Calculated properties

formula & symmetry & system & experiment & method & remark & result \\
\hline
La$_2$Pt$_4$Ga$_3$Al & P-4m2, no. 115 & neutral Pt$_{\mathrm{La}}$, relative to the pure elements, supercell of 30 atoms & - & HSE06 & doubtful: it includes the strain energy of another functional's geometry & defect formation energy 3.19 eV \\
La$_2$SiP & Cmcm, no. 63 & - & - & Boltzmann equation in r2SCAN & without scattering by electrons; metallic, and in good metals electrons carry most of the heat; the lattice part leaves out scattering by electrons, so may be too high & ratio of the best direction's lattice thermal conductivity to the worst's at 300 K by the Boltzmann equation in r2SCAN 3.08; lattice thermal conductivity in its worst direction at 300 K by the Boltzmann equation in r2SCAN 4.01 W/(m K); mean lattice thermal conductivity at 300 K by the Boltzmann equation in r2SCAN 9.25 W/(m K) \\
AgCu$_3$I$_4$ & P-43m, no. 215 & - & - & HSE06 with spin-orbit coupling & - & calculated band gap 2.31 eV \\
MgFeGe & P4/nmm & - & - & r²SCAN & - & energy of formation -0.17 eV/atom \\
Nb$_5$Cr$_4$Ru & P4/mmm, no. 123 & - & - & r²SCAN & - & nearest neighbours (Nb–Cr) 2.66 Å; nearest neighbours (Nb–Ru) 2.74 Å \\
ThNi2Si2 & I4/mmm & - & volume = 15.87 Å³/atom (diffraction) & r²SCAN & - & volume 15.8 Å³/atom \\
Te$_3$As$_4$ & R-3m, no. 166 & +3% uniaxial deformation along [0001] & - & rev-vdW-DF2 & - & volume 26.5 Å³/atom \\
MnTi$_2$GeO$_6$ & R3, no. 146 & - & - & r2SCAN+U shifted to the HSE06 gap & - & calculated onset above band gap 0.29 eV; onset of direct absorption at 10 per μm 2.73 eV; direct absorption at 589 nm 0.00 per μm; efficiency of an ideal solar cell 0.5 μm thick by direct absorption 9.8 % \\